Computed values

optB88-vdW predicts that the Pt-Zn-Sn compound Pt6ZnSn (Fm-3m, cubic) has a mean density of states in a window of roughly ±0.4 eV centred on EF of 0.593 states/eV per atom.
r2SCAN predicts that the thallium yttrium telluride TlYTe2 (R-3m, rhombohedral) has a high-frequency dielectric constant ε∞ of 8.87.
SCAN gives indium sesquioxide (Pbcn, orthorhombic) an electron band mass of 0.17 m_e. In the lab, In2O3 (Ia-3) shows an electron mass of 0.3 m_e (crystalline).
PBEsol predicts that rock-salt vanadium monocarbide (Fm-3m, cubic) has a mean density of states in a window of roughly ±0.2 eV centred on EF of 0.546 states/eV per atom, an average Fermi velocity of 4.788 10⁵ m/s, a Voigt–Reuss–Hill shear modulus of 226.1 GPa, an aggregate Young's modulus Y (VRH) of 551.9 GPa, a C11 of 703.9 GPa and a C12 of 142.2 GPa. When VC (Fm-3m) is measured, the shear modulus is 157 GPa (298 K) and the Young's modulus is 430 GPa (cubic).
r2SCAN predicts that the sodium molybdenum palladium arsenide Na2MoPdAs2 (P-4m2, tetragonal) has a crystal density of 5.50 g/cm^3, an energy above the convex hull of competing phases of -1 meV per atom, a cohesive energy of 3.41 eV per atom and a N(EF) of 0.32 per eV per atom.
r²SCAN, with a core hole gives BaRh2P2 (I4/mmm) (element: Rh) an average Rh 3d5/2 binding energy (core-hole method) of 307.84 eV and a range of Rh 3d5/2 core-level binding energies across sites of 0.00 eV.
r²SCAN gives 40% GaP-alloyed GaAs:Be (N_Be = 10^17.9 cm⁻³, T_growth = 600 °C, anion share = 0.7) a log10 of the hole concentration in cm⁻³ of 17.83, an EA − EV of 0.0278 eV and a dopant supersaturation of -0.676 eV.
PBEsol gives diberyllium carbide (Fm-3m, cubic) a cell volume per atom of 6.7 Å³ per atom. As measured, it has a volume of 6.77 Å³/atom (diffraction).